First-principles data

Ru₂RhAg (space group P3m1, #156) / PET-OMat-S (machine-learned potential) / lowest Γ-point phonon frequency excluding acoustic modes (imaginary reported as negative): 67.81 cm⁻¹
Li₆NBr₃ (space group Fm-3m, #225), at 12 GPa / SevenNet-0 (machine-learned potential) / lowest Γ-point phonon frequency excluding acoustic modes (imaginary reported as negative): -277.0 cm⁻¹
inverse perovskite Sc₃InC / GGA-PBEsol / lowest Γ-point phonon frequency excluding acoustic modes (imaginary reported as negative): 140.6 cm⁻¹
hexagonal diamond elemental silicon, +0.75% shear strain between [1-100] and [11-20] / RPBE / lowest Γ-point phonon frequency excluding acoustic modes (imaginary reported as negative): 106.2 cm⁻¹
ceria (cerium(IV) oxide) (space group Fm-3m, #225), -1% biaxial strain in the (001) plane / r²SCAN / lowest Γ-point phonon frequency excluding acoustic modes (imaginary reported as negative): 281.8 cm⁻¹
rhombohedral barium titanium oxide / GGA-PBEsol / lowest Γ-point phonon frequency excluding acoustic modes (imaginary reported as negative): 171.2 cm⁻¹ / mean electronic dielectric constant ε_∞: 5.966 / n_avg (long-wavelength limit, mean over directions): 2.442 / birefringence Δn (n_e − n_o): -0.101 [experiment: BaTiO3 (P4mm): electronic permittivity = 5.8 (from n squared), refractive index = 2.365 (at 546 nm); BaTiO3 (tetragonal, P4mm): size of the birefringence = 0.073 (single crystal, 293 K, average of four crystals, optically negative)]
wurtzite BP (space group P63mc), +1% biaxial strain in the (0001) plane / GGA-PBEsol / lowest Γ-point phonon frequency excluding acoustic modes (imaginary reported as negative): 208.6 cm⁻¹ / average lattice thermal conductivity at 300 K: 378.4 W m-1 K-1 / basal-plane (⊥ c) lattice thermal conductivity at T = 300 K: 399.4 W m-1 K-1 / lattice contribution to the c-axis thermal conductivity at 300 K: 336.2 W m-1 K-1 / directionally averaged lattice thermal conductivity at 300 K without isotope scattering: 408.6 W m-1 K-1 [experiment: unstrained BP (F-43m): thermal conductivity = 350 W/(m K) (300 K); unstrained BP (zincblende, F-43m): thermal conductivity = 4.6 W/(cm K)]
ZrNbSi2 (space group R-3m) / GGA-PBEsol / lowest Γ-point phonon frequency excluding acoustic modes (imaginary reported as negative): 167.7 cm⁻¹ / ρ_ph(300 K) in the ab plane: 45.95 μΩ·cm / c-axis electron-phonon resistivity at 300 K: 76.35 μΩ·cm / EPC constant λ: 0.662 / electronic mean free path ℓ at 300 K: 3.095 nm
AlB2-type magnesium diboride (space group P6/mmm, #191), at 5 GPa / r²SCAN / lowest Γ-point phonon frequency excluding acoustic modes (imaginary reported as negative): 360.2 cm⁻¹ / ρ_ph(300 K) in the ab plane: 5.783 μΩ·cm / c-axis electron-phonon resistivity at 300 K: 5.521 μΩ·cm / EPC constant λ: 0.633 / electronic mean free path ℓ at 300 K: 20.55 nm [experiment: MgB2 (P6/mmm) at ambient pressure: resistivity = 9.6 μΩ cm (polycrystal, 300 K), electron–phonon coupling constant = 0.9 (by McMillan's formula, from measured Tc and average phonon energy, mu* = 0.1 assumed)]
GePdSi (space group P4/nmm, #129) / GGA-PBEsol / lowest Γ-point phonon frequency excluding acoustic modes (imaginary reported as negative): -166.3 cm⁻¹
MgZnO₂ (space group P4/mmm, #123), +1.6% biaxial strain in the (110) plane / GGA-PBEsol / lowest Γ-point phonon frequency excluding acoustic modes (imaginary reported as negative): 164.1 cm⁻¹ / average lattice thermal conductivity at 300 K: 13.71 W m-1 K-1 / basal-plane (⊥ c) lattice thermal conductivity at T = 300 K: 14.38 W m-1 K-1 / lattice contribution to the c-axis thermal conductivity at 300 K: 12.37 W m-1 K-1 / directionally averaged lattice thermal conductivity at 300 K without isotope scattering: 14.01 W m-1 K-1
Ti₃Zr₃C₄ (space group P3m1, #156) / MACE-MPA-0 (machine-learned potential) / lowest Γ-point phonon frequency excluding acoustic modes (imaginary reported as negative): -43.24 cm⁻¹
Li₂CAs₂ (space group I4/mmm, #139) / LDA / lowest Γ-point phonon frequency excluding acoustic modes (imaginary reported as negative): 37.35 cm⁻¹
Ti₂IrAl (space group P4/mmm, #123) / MACE-MPA-0 (machine-learned potential) (remark: doubtful: it relaxed to a cell whose proportions differ from the given one's by over 8%) / lowest Γ-point phonon frequency excluding acoustic modes (imaginary reported as negative): 108.7 cm⁻¹
AlBAs₂ (space group R3m, #160), at 10 GPa / GGA-PBEsol / lowest Γ-point phonon frequency excluding acoustic modes (imaginary reported as negative): 68.99 cm⁻¹
Zr2Ag (space group I4/mmm), +0.75% biaxial strain in the (001) plane / EAM (force field) (remark: doubtful: it relaxed to a cell whose proportions differ from the given one's by over 8%) / lowest Γ-point phonon frequency excluding acoustic modes (imaginary reported as negative): 144.6 cm⁻¹